First-principles data

rhombohedral Mn-Fe compound MnFe (space group R3̄m, no. 166) / rSCAN / total magnetic moment per atom: 2.32 μB/atom
La3CoSn (space group Pm-3m), +0.8% biaxial strain in the (111) plane / PBEsol / wavenumber of the lowest-lying optical phonon at the Brillouin zone centre (negative if imaginary): 59.61 cm^-1
LT-magnesium nickel hydride / r2SCAN / distance to the convex hull: 0.0 meV atom⁻¹ / crystal binding energy relative to isolated atoms: 2.79 eV atom⁻¹ / crystallographic density Dx: 2.77 g/cc [observed: density = 2.685 g/cm³]
triclinic Pd-Au-Bi compound Pd₂Au₃Bi₂ (space group P1̄, no. 2) / r2SCAN / Pd-4d N(EF) per eV per Pd atom: 0.30 / Au-5d N(EF) per eV per Au atom: 0.091 / Bi-6s N(EF) per eV per Bi atom: 0.036 / Bi-6p N(EF) per eV per Bi atom: 0.58
monoclinic Cu₂Al₂TeSe₃ (space group C2, no. 5), Cu antisite on the Al site / r2SCAN with HSE06 band edges / unpaired-spin count for q = 0: 2 / unpaired-spin count for q = -1: 1 / unpaired-spin count for q = -2: 0.00
tetragonal NdTeO₃Br (space group P4/nmm, no. 129) / r2SCAN and r2SCAN+rVV10 (remark: has imaginary modes) / optical permittivity ε_opt: 6.77 / refractive index (RI): 2.60 / optical birefringence: 0.487 / reflectivity below the band gap: 0.198 / electronic contribution to the polarizability: 15.7 Å³ per formula unit / ωLO,max: 679 cm^-1
SrZr0.25Sn0.75O3/LaGa0.25Sc0.75O3 on LaGa0.25Sc0.75O3(001) / a dielectric-dependent hybrid + spin-orbit coupling / valence-band offset (SrZr₀.₂₅Sn₀.₇₅O₃ minus LaGa₀.₂₅Sc₀.₇₅O₃): -0.611 eV / calculated band gap of SrZr₀.₂₅Sn₀.₇₅O₃: 5.505 eV / calculated band gap of LaGa₀.₂₅Sc₀.₇₅O₃: 6.390 eV
hexagonal lanthanum nickel aluminum sulfide La₃NiAlS₇ (space group P6₃, no. 173), for T = 600 K / r2SCAN / lattice contribution to the thermal conductivity parallel to a: 0.90 W m-1 K-1 / LTC along the b-axis: 0.90 W m-1 K-1 / LTC along the c-axis: 1.3 W m-1 K-1
orthorhombic Dy-Ni-Al compound DyNiAl₂ (space group Cmcm, no. 63) / r2SCAN / elastic modulus c11: 187 GPa / elastic modulus c12: 62.5 GPa / elastic modulus c13: 86.5 GPa / elastic modulus c22: 144 GPa / elastic modulus c23: 51.8 GPa / elastic modulus c33: 173 GPa
tetragonal magnesium cadmium telluride MgCd₄Te₅ (space group I4̄m2, no. 119), Te antisite on the Cd site, atomic position 4e: 0, 0, 0.4 / r2SCAN+rVV10 with HSE06 band edges (remark: further charges may be stable) / E(2+/+) - E_VBM: 0.20 eV / E_CBM - E(2+/+): 1.66 eV / E(+/0) - E_VBM: 0.49 eV / E_CBM - E(+/0): 1.37 eV / E(0/2-) - E_VBM: 1.37 eV / E_CBM - E(0/2-): 0.49 eV
amorphous Zn₂₀Sn₂₀O₆₀ (at.%), Mg substitutional on Zn, mean of the individual site values / r2SCAN (remark: the same calculation in HSE06 failed its lab check; a learned potential made the glass) / E(+/0) - E_VBM: -0.05 eV
monoclinic Pd₈Si₂Bi (space group C2/m, no. 12) / SevenNet-0 (machine-learned potential) (remark: doubtful: it relaxed to a cell whose proportions differ from the given one's by over 8%) / wavenumber of the lowest-lying optical phonon at the Brillouin zone centre (negative if imaginary): 52.75 cm^-1
hexagonal strontium calcium arsenide SrCaAs₂ (space group P6̄2m, no. 189) / r2SCAN + spin-orbit coupling (remark: The undoped crystal's own electrons and holes change the coefficient by 10 μV/K or more up to 10¹⁸ per cm³ at 300 K, up to 10¹⁹ at 600 K and up to 10²⁰ at 900 K, and the second set's often at heavier doping and lower temperature too. Those values, of which some even have their sign reversed, hang on the gap, and on giving electrons and holes the same relaxation time. r2SCAN usually makes a gap too narrow. HSE06 gives these bands a gap of 0.57 eV) / Seebeck coefficient along a at zero doping and T = 300 K: 501 uV/K / Seebeck coefficient along a at zero doping and T = 600 K: 323 uV/K / Seebeck coefficient along a at zero doping and T = 900 K: 277 uV/K / Seebeck coefficient along c at zero doping and T = 300 K: -521 uV/K / Seebeck coefficient along c at zero doping and T = 600 K: -347 uV/K / Seebeck coefficient along c at zero doping and T = 900 K: -284 uV/K
monoclinic Nb-Mo-Rh compound Nb₄MoRh (space group P2/m, no. 10) / r2SCAN / V/N: 16.8 A^3/atom
orthorhombic AgCuIn₂Sn₂S₈ (space group Imm2, no. 44) / r2SCAN / ν of the strongest IR band: 215 cm^-1 / intensity of the strongest IR band: 1432 km/mol / sum of infrared (IR) band intensities: 4530 km/mol / ωLO,max: 372 cm^-1
tetragonal V-Nb-Mn compound V₃NbMn₂ (space group P4/mmm, no. 123) / SCAN+rVV10 / near-Fermi-level density of states (DOS, window half-width ≈ 0.2 eV): 0.656 states/eV per atom
rhombohedral platinum disulfide (space group R3̄m, no. 166), interstitial S, in the growth environment that most promotes this defect / r2SCAN+rVV10 with HSE06 band edges (remark: further charges may be stable) / energy of formation for net charge 0 with the electron chemical potential at the VBM: 0.71 eV / energy of formation for net charge -1 with the electron chemical potential at the VBM: 3.12 eV / energy of formation for net charge -2 with the electron chemical potential at the VBM: 5.39 eV
rhombohedral Mg-Rh-Zn-Ga compound MgRh₂Zn₂Ga₂ (space group R3̄m, no. 166) / r2SCAN / shortest Rh–Ga bond length: 2.48 Å / shortest Rh–Zn bond length: 2.58 Å / shortest Mg–Zn bond length: 2.74 Å
monoclinic ruthenium oxide Ru₂O₅ (space group C2/c, no. 15) / r2SCAN / formation energy: -1.03 eV atom⁻¹
monoclinic scandium magnesium carbide Sc₈MgC₅ (space group C2/m, no. 12) / r2SCAN / elastic modulus c46: 8.1 GPa
Amm2 BaTiO3(010) on Pnma LaFeO3(100) / r2SCAN+rVV10 / work of interfacial separation: 2.87 J m-2 / shortest interfacial contact distance: 1.93 Å / interface dipole Δ: -0.30 eV
monoclinic sodium mercury indium bromide Na₂HgIn₂Br₆ (space group C2/m, no. 12) / r2SCAN+rVV10 / energy separation ΔE to the next valence band: 0.62 eV
orthorhombic tantalum nickel sulfide (space group Cmcm, no. 63) / PBEsol / formation energy: -0.98 eV atom⁻¹
Fm-3m ThN(110) on Pn-3m Cu2O(110) / r2SCAN+rVV10 / shortest interfacial contact distance: 1.96 Å
rhombohedral cobalt platinum fluoride CoPtF₆ (space group R3̄, no. 148), pressure: 3 GPa / HISS / calculated band-gap energy: 5.08 eV
monoclinic In₄AlP₂Sb₃ (space group C2, no. 5), (100)-oriented surface, 14.6 Å slab / PBEsol / calculated minimum vertical band gap: 0.907 eV
monoclinic Sr-Mg-Ga compound Sr₈MgGa₂ (space group C2/m, no. 12) / r2SCAN / shortest Sr–Ga bond length: 3.32 Å / shortest Sr–Mg bond length: 3.71 Å
rhombohedral CaSc₃(BO₃)₄ (space group R32, no. 155) / r2SCAN / shear modulus G: 50.3 GPa / Young's modulus: 135 GPa / Poisson coefficient: 0.34 / crystallographic density Dx: 3.09 g/cc / bulk modulus B: 134 GPa / universal elastic anisotropy (AU): 2.0
hexagonal P4O10 (space group R3c) / revPBE / V/N: 22.6 A^3/atom [observed: volume = 14.59 Å³/atom (diffraction)]
SnGe2Se6 (space group C2/c) / AM05 / formation energy: -0.23 eV atom⁻¹
SrCaMgSbAs (space group Cmc21), Li on Ca's site, in the growth that favours it most / r2SCAN+rVV10 with HSE06 band edges / defect formation energy with EF halfway between the VBM and CBM: 1.13 eV
tetragonal AlGaAs₂(100) [zincblende (110)] grown on ferroelectric orthorhombic HfO₂(110) / r2SCAN+rVV10 / work of interfacial separation: 1.36 J m-2 / shortest interfacial contact distance: 1.78 Å / interface dipole Δ: 2.01 eV